{"compound": "Ge₃SnS₂Se₂", "space_group": "Cmmm, No. 65", "method": "PET-MAD-S 1.6 (machine-learned potential)", "ΔH_f [eV/atom]": -0.19}
{"compound": "In₂GaNpCl₆", "space_group": "R3, No. 146", "method": "r2SCAN+U", "ΔH_f [eV/atom]": -1.46}
{"compound": "CdZnTe₂", "space_group": "Pmc2₁, No. 26", "method": "hybrid DFT (HSE06)", "ΔH_f [eV/atom]": -0.60}
{"compound": "CaNiCo₂O₆", "space_group": "C2/m, No. 12", "method": "DFT (r2SCAN)", "ΔH_f [eV/atom]": -1.70}
{"compound": "C₃₂H₃₂N₂O₂", "space_group": "P-1, No. 2", "method": "r2SCAN+rVV10", "ΔH_f [eV/atom]": -0.06}
{"compound": "Bi₄Te₅", "space_group": "R3m, No. 160", "method": "r2SCAN+rVV10", "ΔH_f [eV/atom]": -0.24, "measured": "Bi4Te5 (P-3m1): formation enthalpy = -149.2 kJ/mol (powder, 298 K, EMF of concentration cells)"}
{"compound": "Ag7Zn5Sn", "space_group": "Imm2", "method": "DFT (r2SCAN)", "ΔH_f [eV/atom]": 0.01}
{"compound": "Si2BiO3", "space_group": "Cmcm", "method": "r2SCAN+rVV10", "ΔH_f [eV/atom]": -1.08}
{"compound": "ReFeAl", "space_group": "I4mm", "method": "SevenNet-l3i5 (machine-learned potential)", "remark": "doubtful: it relaxed to a cell whose proportions differ from the given one's by over 8%", "ΔH_f [eV/atom]": -0.32}
{"compound": "Pd₃FeZn₂", "space_group": "P4/mmm, No. 123", "method": "MS-B86bl", "ΔH_f [eV/atom]": -0.42}
{"compound": "CaNiGa₃Ge", "space_group": "I4mm, No. 107", "method": "DFT (r2SCAN)", "ΔH_f [eV/atom]": -0.42}
{"compound": "HfZrCSb", "space_group": "P6₃mc, No. 186", "method": "DFT (r2SCAN)", "ΔH_f [eV/atom]": -0.87}
{"compound": "Ti₄TaNbP₂", "space_group": "Amm2, No. 38", "method": "DFT (r2SCAN)", "ΔH_f [eV/atom]": -0.88}
{"compound": "Y₂CoB₁₀", "space_group": "Pbam, No. 55", "method": "DFT (r2SCAN)", "ΔH_f [eV/atom]": -0.57}
{"compound": "Mn₂Co₄Zn₂C", "space_group": "I4/mmm, No. 139", "method": "DFT (r2SCAN)", "ΔH_f [eV/atom]": -0.02}
{"compound": "RbTlFeCl5", "space_group": "C2/c", "method": "r2SCAN+U+rVV10", "ΔH_f [eV/atom]": -1.36}
{"compound": "KMn(PO₄)₂", "space_group": "P-1, No. 2", "method": "r2SCAN+U", "ΔH_f [eV/atom]": -2.16}
{"compound": "In₂GaAlAs₄", "space_group": "I-4, No. 82", "method": "DFT (r2SCAN)", "ΔH_f [eV/atom]": -0.46}
{"compound": "SiS₂F₁₂", "space_group": "P-3, No. 147", "method": "r2SCAN+rVV10", "ΔH_f [eV/atom]": -2.33}
{"compound": "In₃GaAs₂NSb", "space_group": "Cm, No. 8", "method": "hybrid DFT (HSE06)", "remark": "doubtful: it includes the strain energy of another functional's geometry", "ΔH_f [eV/atom]": 0.02}
{"compound": "Ni4Pd5Ag", "space_group": "P4/mmm", "method": "DFT (r2SCAN)", "ΔH_f [eV/atom]": 0.02}
{"compound": "PdNiSi", "space_group": "P4/nmm, No. 129", "method": "BEEF-vdW", "ΔH_f [eV/atom]": -0.62}
{"compound": "NiAl₂Cr₃S₈", "space_group": "R3m, No. 160", "method": "DFT (r2SCAN)", "ΔH_f [eV/atom]": -1.07}
{"compound": "Fe2VCSn", "space_group": "P4/mmm", "method": "DFT (LDA)", "remark": "not the ground state; doubtful: it includes the strain energy of another functional's geometry", "ΔH_f [eV/atom]": -0.08}
{"compound": "Sn₃As₄", "space_group": "P-43m, No. 215", "method": "r2SCAN+rVV10", "ΔH_f [eV/atom]": -0.07}
{"compound": "In0.492Ga0.508P", "space_group": "F-43m", "system": "random alloy", "method": "r2SCAN+rVV10", "ΔH_f [eV/atom]": -0.41}
{"compound": "chalcopyrite CuBSe₂", "method": "SOGGA11", "ΔH_f [eV/atom]": -0.06}
{"compound": "YbMn₂Ge₂", "space_group": "I4/mmm, No. 139", "method": "MACE-MPA-0 (machine-learned potential)", "remark": "not the ground state", "ΔH_f [eV/atom]": -0.44}
{"compound": "C₆H₄Br₂ClN", "space_group": "P2₁/c, No. 14", "method": "r2SCAN+rVV10", "ΔH_f [eV/atom]": -0.04}
{"compound": "YWN3", "space_group": "Ama2", "method": "DFT (r2SCAN)", "ΔH_f [eV/atom]": -1.19}
{"compound": "Y₄Fe₂Ga₅", "space_group": "P2/m, No. 10", "method": "DFT (r2SCAN)", "ΔH_f [eV/atom]": -0.39}
{"compound": "wurtzite InSb", "space_group": "P63mc", "method": "hybrid DFT (HSE06)", "ΔH_f [eV/atom]": -0.22, "measured": "InSb (cubic, F-43m): formation enthalpy = -30.5 kJ/mol (298 K)"}